Calculated properties

r2SCAN and HSE06 run on CuV(PO4)2 (P21/m) finished: highest polar longitudinal frequency = 1266 cm-1
r2SCAN+rVV10 run on W2LaAs5 (P21/m) finished: volume = 21.4 Å³ per atom
r2SCAN+rVV10 run on OsCs2Br2Cl4 (I4/mmm) finished: largest spin moment within a sphere = 1.21 μB
r2SCAN run on Ga2IrMgBa (P4/mmm) finished: field gradient's asymmetry (Ba) = 0.00, field gradient Vzz (Mg) = -5.31 ×10²¹ V/m², field gradient's asymmetry (Mg) = 0.00
r2SCAN run on V2LiSe4 (C2/m) finished: electrons per atom (filled shells, V 3d) = 3.7, band centre from the Fermi level (filled shells, V 3d) = -2.07 eV, electrons per atom (filled shells, Se 4p) = 4.6, band centre from the Fermi level (filled shells, Se 4p) = -3.08 eV
r2SCAN run on BiGaPt2Zr2 (I-42d) finished: electron Frohlich coupling = 0.252, electron polaron binding = 5.7 meV, electron polaron mass = 0.89 m_e, hole Frohlich coupling = 0.291, hole polaron binding = 6.6 meV
MACE-MPA-0+D3(BJ) (machine-learned potential) run on CuSc3SiS7 (P63), under +1.12% shear between [1-100] and [11-20] finished: energy relative to the unstrained cell = 0.274 meV/atom, shear stress = 0.443 GPa
PBE0 run on InNaRb2I4 (P2/m) finished: computed band gap = 4.14 eV
WC run on NbTaIn2O8 (P2) finished: hole mass (harmonic mean over directions) = 1.971 m_e
r2SCAN+U run on PuAg3I2F6 (C2/m) finished: electrons per atom (filled shells, I 5p) = 5.3, band centre from the valence band top (filled shells, I 5p) = -2.03 eV, electrons per atom (filled shells, F 2p) = 5.4, band centre from the valence band top (filled shells, F 2p) = -4.64 eV
r2SCAN+U run on KFeBP2O9H (P21/c) finished: nearest neighbours (H–O) = 0.96 Å, nearest neighbours (B–O) = 1.46 Å, nearest neighbours (P–O) = 1.52 Å, nearest neighbours (Fe–O) = 1.97 Å, nearest neighbours (K–O) = 2.75 Å
r2SCAN+rVV10 run on Rb3BS3 (P21/c) finished: volume = 29.0 Å³ per atom [observed: volume = 29.69 Å³/atom (diffraction)]
r2SCAN+rVV10 run on AuFeTe4 (C2/m) finished: energy of formation = -0.04 eV per atom
GW (G₀W₀@r2SCAN) run on Y2Se2S (Cmcm) finished: computed least direct gap = 2.26 eV, quasiparticle weight at valence top = 0.78, quasiparticle weight at conduction bottom = 0.79, computed band gap with spin-orbit coupling = 1.76 eV, computed least direct gap with spin-orbit coupling = 2.25 eV
r2SCAN + spin-orbit coupling run on cubic GeSe (remark: The undoped crystal's own electrons and holes change the coefficient by 10 μV/K or more up to 10¹⁸ per cm³ at 300 K, up to 10¹⁹ at 600 K and up to 10¹⁹ at 900 K, and the second set's often at heavier doping and lower temperature too. Those values hang on the gap, and on giving electrons and holes the same relaxation time. r2SCAN usually makes a gap too narrow. HSE06 gives these bands a gap of 0.14 eV) finished: undoped conductivity over relaxation time (300 K) = 0.86 ×10¹⁸ per Ω m s, undoped conductivity over relaxation time (600 K) = 3.4 ×10¹⁸ per Ω m s, undoped conductivity over relaxation time (900 K) = 7.8 ×10¹⁸ per Ω m s
r2SCAN+rVV10 run on non-crystalline Hf0.65Nb0.35O2.175 (remark: a learned potential made the glass) finished: Cahill-Pohl minimum thermal conductivity at 300 K = 0.93 W/(m K), Cahill-Pohl minimum thermal conductivity at high temperature = 1.0 W/(m K), longitudinal speed of sound = 4.90 km/s, transverse speed of sound = 2.55 km/s
SOGGA run on ordered Be2Zr0.5Ti0.5 (Immm) finished: volume = 12.2 Å³ per atom
r2SCAN run on non-crystalline Si0.95Al0.05O1.98 (remark: a learned potential made the glass) finished: formation energy = -2.914 eV/atom
vdW-DF3-opt1 run on CdI2-type HfSe2 finished: computed smallest direct gap = 1.416 eV [observed: smallest direct gap = 2.02 eV (1T, reflectivity)]
r2SCAN+rVV10 run on C22H24N4O4Zn (P-1) finished: elastic constant (C44) = 6.7 GPa, elastic constant (C55) = 15.6 GPa, elastic constant (C66) = 8.7 GPa, elastic constant (C14) = -1.3 GPa, elastic constant (C15) = -14.3 GPa, elastic constant (C16) = 5.3 GPa
HSE06+D3 run on C28H26Ge2 (P-1) finished: computed smallest direct gap = 1.607 eV
r2SCAN run on 4H-ZnS, +1.2% uniaxial deformation along [11-20] finished: volume = 19.7 Å³ per atom [observed: unstrained ZnS (4-layer polytype, P63mc): volume = 19.81 Å³/atom (diffraction)]
r2SCAN run on CrTa5N3 (Cm) finished: density = 14.29 g/cm³, cohesive energy = 7.29 eV/atom, states at Fermi level = 0.40 per eV per atom
HSE06 run on MgZnO2 (Pmc21), (100) surface, ending in ZnO over MgO, from the bulk band edges finished: surface electron affinity = 3.76 eV